First-principles data

r2SCAN with HSE06's shift run on a-Sb28Te72 (remark: a learned potential made the glass; this method failed a lab check: Tauc gap, between like materials) finished: computed Tauc gap = 0.582 eV
PBEsol run on fct CoPt, +1% uniaxial strain along [001] finished: volume = 13.0 Å³/atom; vs experiment: unstrained CoPt (P4/mmm): volume 13.34 Å³/atom (diffraction)
r2SCAN with HSE06 band edges run on La3 N1 O1 S2 in C2/m, P_S center, site 4i at 0.37 0 0.52 (remark: further charges may be stable) finished: emission width at 300 K (electron capture at charge 0) = 0.40 eV
r2SCAN+U run on Ag1 Br5 K1 Pu1 in C2/c finished: energy above hull = 40 meV/atom, density = 4.49 g/cm³